r²SCAN+rVV10 predicts that tungsten sulfoselenide (WSeS) in P-3m1 has a maximum phonon frequency of 425 cm⁻¹, an average phonon wavenumber of 236 cm⁻¹, a first-moment Debye temperature of 453 K, a largest phonon DOS gap of 42 cm⁻¹, an E_ZPE of 43.9 meV/atom and a constant-volume specific heat capacity at 298 K of 0.225 kJ/(kg K).
r²SCAN+rVV10 gives uranium(VI) oxide (UO3) in P-3m1 a volume per atom of 13.7 Å^3/atom. When UO3 (Pm-3m) is measured, the volume is 18.06 Å³/atom (diffraction).
PET-OMat-S (machine-learned potential) predicts that Cd3SnSe4 in I-42m has an E_form of -0.50 eV atom⁻¹.
r²SCAN+rVV10 shifted to the HSE06 gap gives K2Bi2SnSe6 in P-31m a theoretical E_onset − Eg of 0.50 eV, a lowest photon energy with direct absorption coefficient α_dir ≥ 10 μm⁻¹ of 2.79 eV, a direct absorption coefficient at 589 nm of 2.9 per μm and an ideal PCE at 0.5 μm absorber thickness (direct transitions only) of 18.0 %.
DFT-r2SCAN gives CoBe3 in I4/mmm a lightness in the CIE L*a*b* color space of 77, a redness (a*) of 2, a b* of 5 and a chroma C* of 5.
HSE06+D3 gives chalcopyrite zinc germanium arsenide a Debye temp. of 340 K. As measured, ZnGeAs2 (I-42d) has a Debye temperature of 263 K (from elastic constants).
r²SCAN with HSE06 band edges gives the Na interstitial in monoclinic zirconium dioxide (remark: further charges may be stable) a luminescence band width at 300 K for capture of a hole by the defect with charge 0 of 0.58 eV.
r²SCAN + spin-orbit coupling gives Sr3Al2P4 in C2/c an intrinsic σ/τ along the most conductive axis at 900 K of 0.00037 ×10¹⁸ per Ω m s, a second-largest principal value of intrinsic σ/τ at 900 K of 0.00017 ×10¹⁸ per Ω m s and an undoped σ/τ along the least conducting axis at 900 K of 0.00011 ×10¹⁸ per Ω m s.
r²SCAN+rVV10 gives TaTe5 in Cmcm (remark: metallic, and in good metals electrons carry most of the heat) a Pugh's ratio B/G of 1.89, a longitudinal speed of sound of 2.32 km/s, a transverse speed of sound of 1.29 km/s, a mean sound velocity vm of 1.44 km/s, a Debye temp. of 136 K and a lower limit of lattice thermal conductivity of 0.27 W/m-K.
DFT-r2SCAN predicts that MgZn2O3 in Cc has a refractive index nb (E ∥ b) of 1.919, a refractive index with the optical electric field at polar angle 66° from the z-axis and azimuthal angle 0° from the x-axis of 1.919 and a refractive index with the optical electric field at polar angle 24° from the z-axis and azimuthal angle 180° from the x-axis of 1.928.
DFT-r2SCAN gives Cu5ZnAl in Cmcm an ε″ (interband, 0.5 eV) of 68, an ε″ (interband, 0.75 eV) of 55, an ε″ (interband, 1 eV) of 46, an ε″ (interband, 1.25 eV) of 27, an ε″ (interband, 1.5 eV) of 20 and an ε″ (interband, 2 eV) of 9.0.
DFT-r2SCAN gives γ-calcium metaphosphate in Cc (remark: signs depend on the cell's orientation) a NLO coefficient d13 of -0.09 pm/V, a NLO coefficient d11 of -0.08 pm/V, a NLO coefficient d33 of 0.07 pm/V, a NLO coefficient d31 of 0.06 pm/V, a NLO coefficient d12 of 0.06 pm/V and a NLO coefficient d32 of 0.04 pm/V.